Simulation summary

r²SCAN with HSE06 band edges gives rhenium/indium arsenide (100) (remark: this method failed a lab check: a barrier's change between two contacts on one III–V crystal; this method failed a lab check: a barrier's change between two nitrides or other such compounds on Si or Ge) an electron barrier of -0.32 eV and a hole barrier of 0.57 eV.

DFT-r2SCAN predicts that Co2Y3Si7 in Amm2 has an electrons per atom (filled shells, Y 4d) of 2.4, a band centre from the Fermi level (filled shells, Y 4d) of -3.03 eV, an electrons per atom (filled shells, Co 3d) of 8.1, a band centre from the Fermi level (filled shells, Co 3d) of -2.23 eV, an electrons per atom (filled shells, Si 3p) of 2.8 and a band centre from the Fermi level (filled shells, Si 3p) of -3.68 eV.

DFT-r2SCAN predicts that LiTl2ScF6 in Fm-3m has an electron density of states mass of 1.1 m_e, an effective density of conduction states at 300 K of 2.8e+19 per cm³, a distance to the next conduction band of 0.81 eV, a hole mass of 1.6 m_e, a hole density of states mass of 9.8 m_e and an effective density of valence states at 300 K of 7.8e+20 per cm³.

PET-OMAD-S (machine-learned potential) predicts that Hg2Zn4S3Se3 in P3m1 (+2% uniaxial strain along [0001]) (remark: without LO-TO splitting) has a highest zone-center phonon frequency of 318 cm-1.

DFT-r2SCAN predicts that PtMgO2 in Cmmm has a nearest neighbours (Pt–O) of 1.99 Å and a nearest neighbours (Mg–O) of 2.01 Å.

DFT-r2SCAN predicts that Ga5Mn2 in P4/mbm has a net magnetic moment of 0.7 μB/atom. As measured, it has a saturation moment per atom of 0.3871 μB (magnetisation measurement).

DFT (LDA) predicts that Al4In2N5P in P3m1 has a formation energy of -0.9 eV/atom.

HSE06+BSE gives Tl2CaBr4 in C2/m a refractive index at 589 nm with excitons of 2.307.